Au5Sn–diamond(110) interface; r²SCAN with HSE06 band edges (remark: this method failed its lab check); electron Schottky barrier 3.89 eV; hole Schottky barrier 1.41 eV
ScTi2N2 (space group C2/m); DFT (r2SCAN); compression modulus 188 GPa
aluminum-oxygen glass (40 at.% Al and 60 at.% O), substitutional bismuth impurity at the aluminum site, average over sites; hybrid DFT (HSE06) (remark: this method missed its lab check; a learned potential made the glass; only 3 of 6 sites gave a value); vertical CTL (0 → +1) vs. VBM -0.19 eV; unrelaxed charge transition level, energy below E_CBM, 0 → +1 in the 0 geometry 5.68 eV
KMgBiI6 (space group P312); PET-OMAD-S (machine-learned potential); elastic tensor component C44 4.54 GPa; polycrystalline Poisson's ratio ν (Hill average) 0.334; polycrystalline longitudinal sound velocity 1.905 km/s; polycrystalline shear wave velocity 0.951 km/s; Debye temperature ΘD from the average sound velocity 90.93 K
Y2IrAl8 (space group P4/mmm); DFT (r2SCAN); DOS at the Fermi level 0.26 per eV per atom
C2H4Cl2 (space group Pnma); r²SCAN+rVV10; average volume per atom 12.4 Å³/atom; vs experiment: volume 13.24 Å³/atom (100 K, diffraction)
La2MnNi3Ge4 (space group P-4m2); DFT (r2SCAN); ΔEf -0.69 eV atom⁻¹
Zn2PbO4 (space group Cmmm); r²SCAN-L; near-Fermi-level density of states (DOS, window half-width ≈ 0.2 eV) 0.117 states/eV per atom
BaAl2Sb2O7 (space group R32), antimony on the aluminum site; r²SCAN with HSE06 band edges (remark: further charges may be stable); (2+/+) CTL above the VBM 1.08 eV; (2+/+) CTL below the CBM 3.36 eV; (+/0) CTL above the VBM 1.50 eV; (+/0) CTL below the CBM 2.94 eV
Cs2PbNiBr6 (space group Fm-3m); r²SCAN+U+rVV10; magnetic moment per atom 0.00 μB per atom
CsCr2TiO8 (space group C2/m); DFT (r2SCAN); mean-field transition temperature TMF 240 K; θCW 240 K; magnon energy bandwidth 379 meV
AgAlSTe (space group C2), C2 order; DFT (LDA) (remark: doubtful: it includes the strain energy of another functional's geometry); ΔEf -0.50 eV atom⁻¹